Crystal	Space group	expt.	Method	Compression modulus [GPa]
CaMg2In8	C2/m	-	r2SCAN	43
C8H24Cu5N34	P-1, No. 2	-	r2SCAN+rVV10	17
Gd3Au5O12	C2/c	-	r2SCAN	129
CuHgAlTe3	Cm, No. 8	-	PBEsol	51
Na3Gd(CO3)3	Ama2, No. 40	-	r2SCAN	69
Ru2NbIn	P4/mmm	-	r2SCAN	212
YNi2B2C	I4/mmm, No. 139	bulk modulus 201.6 GPa (single crystal, 77 K, from ultrasonic single-crystal elastic constants)	r2SCANh	198
Lu5Se4S	I4/mmm, No. 139	-	PET-OMAD-S (machine-learned potential)	71